Calculated properties

crystal & symmetry & case & method & result & experimental value \\
\hline
W$_2$Fe$_3$P & #194 & - & r2SCAN & lattice parameter a 4.737 Å; c-axis length 7.694 Å & - \\
Nb2V2C3 & R3m & - & r2SCAN & lattice parameter a 3.058 Å; c-axis length 28.95 Å; crystal density 6.880 g/cc; avg. NN distance r$_{NN}$ 2.110 Å & - \\
rutile-type iridium(IV) oxide & - & - & PBE+D3 & lattice parameter a 4.503 Å; c-axis length 3.172 Å & a = 4.499, c = 3.146 Å (rutile) \\
K4Cu2AsSb & Amm2 & -3% uniaxial strain along [100] & HSE06 & lattice parameter a 5.989 Å; lattice parameter b 10.35 Å; c-axis length 7.865 Å; crystal density 3.271 g/cc; avg. NN distance r$_{NN}$ 2.908 Å; smallest first-neighbour distance of antimony 2.527 Å & - \\
tetragonal SrCuO$_2$ & - & ε$_{biax}$ = -0.8% in the (001) plane & r2SCAN & lattice parameter a 3.874 Å; c-axis length 3.465 Å; crystal density 5.848 g/cc; avg. NN distance r$_{NN}$ 2.103 Å; smallest first-neighbour distance of strontium 2.599 Å; longest center-to-vertex distance in the Sr coordination polyhedron 2.599 Å & unstrained SrCuO2 (Cmcm): density 5.32 g/cm³ (single crystal, X-ray density); unstrained SrCuO2 (tetragonal, P4/mmm): a = 3.93, c = 3.43 Å \\
A15 Nb$_3$Pb & - & - & HSE06 & lattice parameter a 5.323 Å & a = 5.333 Å (diffraction) \\
NaBaBO3 & C2/m & - & HSE06 & lattice parameter a 9.558 Å; lattice parameter b 5.556 Å; c-axis length 6.209 Å & a = 9.561, b = 5.561, c = 6.173 Å (diffraction, on the paper's own axes) \\
Ag3VS3Se & R3m & - & HSE06 & lattice parameter a 8.754 Å; c-axis length 10.29 Å; crystal density 4.011 g/cc; avg. NN distance r$_{NN}$ 2.334 Å & - \\